Computed values

Crystal; Space group; Case; Method; Remark; Result; experiment
CaMgNiGe₂; I4̄m2; -; r2SCAN meta-GGA; -; "states at the Fermi level per eV per atom of its element (Ca 3d) 0.24; states at the Fermi level per eV per atom of its element (Ni 3d) 0.74; states at the Fermi level per eV per atom of its element (Ge 4s) 0.023; states at the Fermi level per eV per atom of its element (Ge 4p) 0.37"; -
amorphous Zn56In44 oxide; -; -; r²SCAN+rVV10; "a learned potential made the glass; this method failed its lab check; its conductivities tend to be low"; Allen-Feldman thermal conductivity (600 K) 0.865 W/(m K); -
Pb₆CdSTe₆; R3m; -; r2SCAN meta-GGA; without LO-TO splitting; highest zone-center phonon frequency 189 cm-1; -
BiN₂F₃; P2₁/m; mobile holes (h⁺); HSE06 + SOC; -; "Seebeck coefficient at 900 K (doping 1e+18 per cm³) 788 μV/K; Seebeck coefficient at 900 K (doping 1e+19 per cm³) 590 μV/K; Seebeck coefficient at 900 K (doping 1e+20 per cm³) 391 μV/K; Seebeck coefficient at 900 K (doping 1e+21 per cm³) 190 μV/K"; -
Ru2Si on Si(110), with segregated Er; -; -; r²SCAN with HSE06 band edges; "this method failed its lab check; 4f levels left out"; "electron barrier 0.31 eV; hole barrier 0.81 eV"; -
Lu₆AsS₄; Cmcm; -; r2SCAN meta-GGA; -; volume 20.5 Å³/atom; -
Mg₂Ir₅GaSi₂; P4/mbm; -; r2SCAN meta-GGA; -; formation energy -0.60 eV/atom; -
NaYS₂(101̄4) on top of ZnTe(110); -; -; r²SCAN+rVV10; -; "work of separation 0.286 J/m²; shortest distance across 2.37 Å; interface dipole -0.669 eV"; -
IrSnS₄; P2/m; isolated sheet, 1-layer; optB88-vdW; -; work function 6.45 eV; -
NdCoSb2; P4/nmm; -; r2SCAN meta-GGA; -; "elastic constant (C11) 139 GPa; elastic constant (C12) 51.0 GPa; elastic constant (C13) 44.4 GPa; elastic constant (C33) 113 GPa; elastic constant (C44) 38.8 GPa; elastic constant (C66) 46.8 GPa"; -
BiV₃O₆; P2₁/c; -; r²SCAN+U+rVV10; -; "density 6.73 g/cm³; energy above competing phases 26 meV/atom"; -
FeNiPt(011) surface; Imm2; -; r2SCAN meta-GGA; -; surface energy 2.12 J/m2; -
Ga₂SiSe; I4̄2d; As_Se, site fraction 1/16; r2SCAN meta-GGA; -; "lattice constant a 5.668 Å; lattice constant c 11.50 Å; mean distance from the doped site to its 4 nearest neighbours 2.457 Å; change in volume per atom -0.259 %"; -
ZnSiPSb; I212121; -; DFT (PBEsol); -; mean electron effective mass 0.14 m_e; -
Gd₂CN₂O₂; P3̄m1; -; DD-RSH-CAM; -; net magnetic moment 2.00 μB/atom; -
ScMn6Sn6; P6/mmm; Sb substituting for Sn (site 3 of 3), 1 in 18; r2SCAN meta-GGA; doubtful; substitution energy -0.21 eV; -
P4/nmm SrTiN2(001) on Fm-3m SrO(100); -; -; r²SCAN+rVV10; -; "work of separation 0.665 J/m²; shortest distance across 2.63 Å; interface dipole 0.582 eV"; -
Ti₄PdAu; Cmmm; -; HSE06 hybrid DFT; -; lowest optical phonon at the zone centre (negative if imaginary) -51.69 cm⁻¹; -
MnCo8; I4/mmm; -; r²SCAN+rVV10; -; "density 8.83 g/cm³; cohesive energy 4.80 eV/atom; states at Fermi level 0.57 per eV per atom"; -
Sc3B; R-3m; -; MGGAC; -; density of states within about 0.4 eV of the Fermi level 1.225 states/eV per atom; -
Cs₁₂BaSn₅I₁₂; P3m1; wavelength: 555, thickness: 200; r2SCAN meta-GGA; -; "least plasma energy over polarisations 0.00 eV; ratio of the second-greatest to the greatest of the three principal plasma energies 1; reflectance at 555 nm 18 %; plasmonic quality −ε1/ε2 at 555 nm 0.00; lightness L* 49; redness a* 0.00"; -
Pt₅InP; P4/mmm; -; r2SCAN meta-GGA; -; net magnetic moment 0.00 μB/atom; -
KCr₃S₅; C2/m; -; r2SCAN meta-GGA; -; "mean phonon frequency (K) 108 cm-1; mean phonon frequency (Cr) 230 cm-1; mean phonon frequency (S) 263 cm-1"; -
InGaP₂(001) [zincblende (100)] on top of ZnSnAs₂(100), lattice match 4; -; -; r²SCAN+rVV10; -; "work of separation 2.09 J/m²; shortest distance across 2.36 Å; interface dipole 0.25 eV"; -
FeIn₂TeSe₃; P1; -; r²SCAN+rVV10 and PBEsol+U; signs depend on the cell's orientation; "piezoelectric stress coefficient (e11) 0.00 C/m²; piezoelectric stress coefficient (e12) 0.01 C/m²; piezoelectric stress coefficient (e13) -0.02 C/m²; piezoelectric stress coefficient (e14) 0.11 C/m²; piezoelectric stress coefficient (e15) -0.05 C/m²; piezoelectric stress coefficient (e16) 0.00 C/m²"; -
LaPaSi₂O₈; I4̄m2; -; r2SCAN meta-GGA; -; "hole mass (in the ab plane) 1.5 m_e; hole mass (along c) 4.7 m_e"; -
Ti₄MnRu₃; P4/mmm; -; r2SCAN meta-GGA; -; "nearest neighbours (Ti–Ru) 2.65 Å; nearest neighbours (Ti–Mn) 2.66 Å"; -
Ba₃Pd₃Al; Cmcm; -; r2SCAN meta-GGA; -; "states at the Fermi level per eV per atom of its element (Ba 5d) 0.65; states at the Fermi level per eV per atom of its element (Pd 4d) 0.22; states at the Fermi level per eV per atom of its element (Al 3p) 0.88"; -
SrMgTaPt₂; I4̄m2; -; MACE-MPA-0 (machine-learned potential); -; "elastic constant C44 27.81 GPa; Poisson's ratio (Hill average) 0.332; longitudinal speed of sound in a polycrystal 3.342 km/s; transverse speed of sound in a polycrystal 1.677 km/s; elastic Debye temperature 200.0 K"; -
CH₈N₃O₃P; P2₁; -; r²SCAN+rVV10; -; bulk modulus 18 GPa; -
AgAuTe4; P2/c; -; AM05, Reuss's bound, as under hydrostatic pressure; -; bulk modulus 32 GPa; bulk modulus 41.1 GPa (low-pressure monoclinic P2/c, single crystal, 300 K, high-pressure XRD)
CuGa5S8; P-42m; -; r²SCAN shifted to the HSE06 gap; -; "refractive index at long wavelengths 2.42; electronic permittivity 5.85; refractive index at 589 nm 2.56; birefringence at long wavelengths 0.077; birefringence at 589 nm 0.105; onset of direct absorption at 1 per μm 2.48 eV"; -